Compound & Space group & Case & Theory & Result & measured \\
\hline
inyoite (CaB$_{3}$O$_{3}$(OH)$_{5}$·4H$_{2}$O) & - & - & r²SCAN+rVV10 & elastic constant C33 57.0 GPa; elastic constant C44 22.8 GPa; elastic constant C66 14.2 GPa & - \\
K2Ti4O9 & C2/m & at 300 K & DFT (r2SCAN) & median free path (heat carriers) 6.6 nm; median speed (heat carriers) 2.7 km/s; median lifetime (heat carriers) 2.7 ps & - \\
kyawthuite (BiSbO4) & C2/c & electrons & r²SCAN+SOC & Seebeck coefficient at 300 K (doping 1e+18 per cm³) -523 μV/K; Seebeck coefficient at 300 K (doping 1e+19 per cm³) -326 μV/K; Seebeck coefficient at 300 K (doping 1e+20 per cm³) -141 μV/K; Seebeck coefficient at 300 K (doping 1e+21 per cm³) -31 μV/K & - \\
Ba$_{4}$SbSe$_{2}$ & I4$_{1}$/amd & - & r²SCAN+rVV10 & magnetisation 0.038 T; spin polarisation at Fermi level 62 % & - \\
Hg$_{2}$GeSiP$_{4}$ & I$\bar{4}$ & at 600 K & DFT (r2SCAN) & frequency below which heat is carried in 100 nm grains (50%) 43 cm-1; frequency below which heat is carried in 100 nm grains (90%) 144 cm-1 & - \\
PdGa & P213 & - & DFT (r2SCAN) & formation energy -0.66 eV per atom & formation enthalpy = -143.2 kJ/mol (powder, direct synthesis calorimetry) \\
CaGaIO$_{6}$ & P$\bar{3}$1c & - & DFT (r2SCAN) & field gradient Vzz (O) 13.6 ×10²¹ V/m²; field gradient's asymmetry (O) 0.49; quadrupole coupling size (O) 8.39 MHz; highest NQR line (O) 2.41 MHz & - \\
VCoCuGa & F$\bar{4}$3m & - & DFT (r2SCAN) & distance to the next valence band of its spin 0.46 eV & - \\
MoPt & Pmma & - & DFT (r2SCAN) & wavelength (dip in reflectance) 550 nm; reflectance (dip in reflectance) 57 % & - \\
Ca3Cu2Zn2As4 & P-3m1 & (10-11) surface, ending in Ca (out of CaAs) over Cu, As (out of CaAs) and As, from the bulk band edges & hybrid DFT (HSE06) & surface ionization energy 2.37 eV & - \\
Ga$_{6}$Al$_{2}$Se$_{5}$S$_{3}$ & P3m1 & at 3 GPa & SOGGA & theoretical band gap 0.75 eV & - \\
Pu$_{3}$TeCl$_{7}$ & P3m1 & - & r²SCAN+rVV10 & mean Bader basin volume (Pu) 21.3 Å³; mean Bader basin volume (Te) 49.1 Å³; mean Bader basin volume (Cl) 34.7 Å³ & - \\
NaBe$_{3}$AlC$_{2}$H$_{2}$ & P6$_{3}$mc & - & DFT (r2SCAN) & density 2.08 g/cm³; cohesive energy 4.18 eV/atom & - \\
Heusler TiRu2Sn & Fm-3m & - & r²SCAN+SOC & volume 15.3 Å³ per atom & - \\
VMo$_{3}$Ga$_{2}$C$_{2}$ & P3m1 & - & DFT (r2SCAN) & log moment slope with log volume 3.96; hydrostatic bulk modulus 194 GPa & - \\
Na$_{2}$LiBiI$_{6}$ & R3 & - & r²SCAN+rVV10 & energy above hull 19 meV/atom; cohesive energy 2.57 eV/atom; density 4.60 g/cm³; formation energy with spin-orbit coupling -1.011 eV/atom & - \\